DFT results

r²SCAN+U+rVV10 gives RbCrCl3 [P-1, No. 2] (at 300 K) a phononic part of the thermal conductivity of 0.68 W m-1 K-1, an isotopically pure κ_ph of 0.68 W m-1 K-1, a lattice thermal conductivity of a polycrystal with 100 nm grains of 0.62 W m-1 K-1, a thermal diffusivity of the lattice of 0.44 mm²/s, an isochoric volumetric heat capacity of 1.52 MJ/(m³ K) and an anharmonic linewidth/frequency (heat-capacity-weighted, %) of 8.0.

DFT (r2SCAN) predicts that Gd4Al4O11 [Pm, No. 6] (at 300 K) has a κ_lat (a axis) of 8.1 W m-1 K-1, a b-direction phonon thermal conductivity k_ph of 7.0 W m-1 K-1 and a phonon thermal conductivity parallel to c of 6.6 W m-1 K-1.

r²SCAN+rVV10 predicts that SnSe2 [I-42d] (at 300 K) has a κ_lat (a axis) of 1.1 W m-1 K-1, a b-direction phonon thermal conductivity k_ph of 1.1 W m-1 K-1 and a phonon thermal conductivity parallel to c of 1.9 W m-1 K-1. As measured, SnSe2 (P-3m1) has a thermal conductivity of 6.9 W/(m K) (single crystal, in the basal plane, 300 K, laser flash) and a thermal conductivity of 0.9 W/(m K) (single crystal, along c, 300 K, laser flash).

DFT (r2SCAN) predicts that Bi2O3 [P2_1/c, No. 14] (at 300 K) has a phononic part of the thermal conductivity of 0.97 W m-1 K-1, an isotopically pure κ_ph of 0.97 W m-1 K-1, a lattice thermal conductivity of a polycrystal with 100 nm grains of 0.88 W m-1 K-1, a thermal diffusivity of the lattice of 0.46 mm²/s, an isochoric volumetric heat capacity of 2.09 MJ/(m³ K) and an anharmonic linewidth/frequency (heat-capacity-weighted, %) of 5.7.